r2SCAN meta-GGA run on Ca3Ni2Rh2As4 [#164] finished: Ca 3d contribution to N(EF) in states per eV per Ca atom = 0.25, Ni 3d contribution to N(EF) in states per eV per Ni atom = 1.23, Rh 4d contribution to N(EF) in states per eV per Rh atom = 0.69, As 4s contribution to N(EF) in states per eV per As atom = 0.024, As 4p contribution to N(EF) in states per eV per As atom = 0.50
r2SCAN+rVV10 run on LuInI6 [#5] finished: energy above the convex hull = 12 meV atom⁻¹, E_coh per atom = 3.06 eV per atom, volumetric mass density = 5.43 g/cm3, ΔEf with SOC = -1.051 eV per atom
r2SCAN meta-GGA run on Mn2RhN [R3m] finished: imaginary part of the interband dielectric function at 3 eV = 14, imaginary part of the interband dielectric function at 5 eV = 7.0
r2SCAN meta-GGA run on CoIr7 [#225] finished: average Co Bader charge = 0.71 e, average Ir Bader charge = -0.10 e
r2SCAN+rVV10 run on Au2SbS2 [C2/m] finished: S NQCC (absolute value) = 12.3 MHz, highest nuclear quadrupole resonance frequency of sulfur = 6.66 MHz
HSE06 hybrid DFT run on Si2(CN2)N2 [#41], Si monovacancy finished: (-2/-4) defect level above the top of the valence band = 3.95 eV, (-2/-4) defect level below the bottom of the conduction band = 1.84 eV
r2SCAN meta-GGA run on α-Li3AlH6 finished: average Li Bader charge = 0.89 e, average Al Bader charge = 2.37 e, average H Bader charge = -0.84 e
optB88-vdW run on ordered BaGa0.5Al0.5 [#160] finished: minimum optical phonon frequency ω_min at the Γ point (imaginary modes negative) = 49.83 1/cm
r2SCAN with HSE06 band edges run on Dy3CuGeSe7 [#173], Cu monovacancy (remark: further charges may be stable) finished: number of singly occupied orbitals in the 0 charge state = 1, number of singly occupied orbitals in the -1 charge state = 0.00
GGA-PBEsol run on rock-salt NbN, in the HfN lattice finished: bulk modulus B0 = 237 GPa [observed: unstrained NbN (Fm-3m): bulk modulus = 292 GPa (single crystal, from measured single-crystal elastic constants)]
r2SCAN with HSE06 band edges run on crystalline WAlN2 on amorphous ZrO2 with 2 O/nm² between them (remark: a learned potential made the glass; doubtful) finished: EF − Ev at the interface = 4.138 eV
HSE06 hybrid DFT run on CaZn3Ge2 [#12], (100) surface plane, 7.2 Å slab finished: average DOS within approximately ±0.2 eV of the Fermi level = 0.200 states/eV per atom
r2SCAN+rVV10 run on C12H26Cl4N2O2Pt [#2] finished: elastic tensor component C45 = 0.4 GPa, elastic tensor component C46 = 1.3 GPa, elastic tensor component C56 = 0.6 GPa
r2SCAN meta-GGA run on Ag3Au12Sb [#123] finished: unscreened intraband plasma energy = 5.87 eV, minimum unscreened ħω_p over polarizations = 5.55 eV, quasi-static Q_LSPR (−ε1/ε2) at 633 nm = 1.9, solar absorptance at zero transmittance = 23 %, visible light transmission (VLT) through a 10 nm film = 41 %, spectral width of the indefinite-permittivity range = 0.00 eV
r2SCAN meta-GGA run on Hf15Zr [P-6m2] finished: real part of the relative permittivity at 633 nm = 6.1, imaginary part of the dielectric function at 633 nm = 27
r2SCAN+U run on LiCoBO3 [#2] finished: energy above the convex hull = 0.0 meV atom⁻¹, volumetric mass density = 3.55 g/cm3
r2SCAN with spin–orbit coupling run on Fe2Co [#12] finished: MAE per unit volume = 0.053 MJ/m³, magnetic anisotropy energy (MAE) = 0.0038 meV per magnetic atom, μ₀H_a = 0.054 T, magnetic hardness parameter = 0.10, BH_max limit = 103 kJ/m³, spin magnetization = 2.48 T [observed: Fe2Co (phase not stated): saturation magnetisation = 2.43 T (298 K, saturation induction, approximate composition)]
GGA-PBEsol run on ordered Ta0.625Nb0.375 [#123] finished: cell volume per atom = 17.6 Å3/atom
r2SCAN+U run on TlNpO2(CO3) [#194] finished: average Tl Bader charge = 0.86 e, average Np Bader charge = 2.65 e, average C Bader charge = 2.35 e, average O Bader charge = -1.17 e
r2SCAN meta-GGA run on SrYAg2 [#123] finished: perceptual lightness L* = 67, CIE 1976 a* coordinate = 3, CIELAB b* (+ yellow, − blue) = -3, CIELAB chroma C* = 4
r2SCAN+rVV10 run on LaPTe [#11] finished: imaginary part of the interband dielectric function at 0.5 eV = 12, imaginary part of the interband dielectric function at 0.75 eV = 12, imaginary part of the interband dielectric function at 1 eV = 10, imaginary part of the interband dielectric function at 1.25 eV = 8.6, imaginary part of the interband dielectric function at 1.5 eV = 6.0, imaginary part of the interband dielectric function at 2 eV = 6.3
r2SCAN meta-GGA run on Li4MgHg3 [Immm] finished: magnetic moment = 0.00 μ_B/atom
DFT-LDA run on HfIr2In [#139] finished: heat of formation = -0.70 eV per atom
r2SCAN meta-GGA run on Heusler Co2MnSi finished: modulus of elasticity in shear = 129 GPa, modulus of elasticity = 328 GPa
r2SCAN with the gap of HSE06, with independent particles run on ordered Ba2GaTa0.125Nb0.875O6 [#225], gap: HSE06, wavelength: 193, period: 100, width: 28, height: 150 finished: n_film(193 nm) = 2.22, imaginary part of the film's refractive index at 193 nm = 1.15
r2SCAN+rVV10 run on ordered Cs0.5Rb0.5CaSb [#99] finished: calculated lowest direct energy gap with spin–orbit effects = 1.96 eV
r2SCAN meta-GGA run on Li2Sr2Zn15 [R-3m], (0001) surface finished: adsorption energy of the undissociated N2 molecule with the r²SCAN meta-GGA = -0.18 eV
optB86b-vdW run on Hf2Se [#194] finished: heat of formation = -0.84 eV per atom
BLYP run on LiBO2 [P21/c] finished: heat of formation = -2.55 eV per atom [observed: formation enthalpy = -1019.2 kJ/mol, or -2.6408 eV/atom (monoclinic, 298 K)]
r2SCAN meta-GGA run on BaHfAu2Ga2 [#187] finished: density of states at the Fermi level = 0.53 per eV per atom
r2SCAN with HSE06 band edges run on cubic perovskite SrTiO3, Ti on the Sr site (remark: further charges may be stable; The perfect crystal gains by a distortion that a defect or a carrier set off in another calculation, so it is probably unstable at 0 K, and these numbers are for the undistorted form) finished: (+2/+1) defect level above the top of the valence band = 2.64 eV
r2SCAN meta-GGA run on inverse spinel CuGa2O4 [#74], (100) surface plane, top layer half a layer of CuO2, then Ga2O2 finished: μ_loc (topmost Cu atoms) = 0.65 μ_B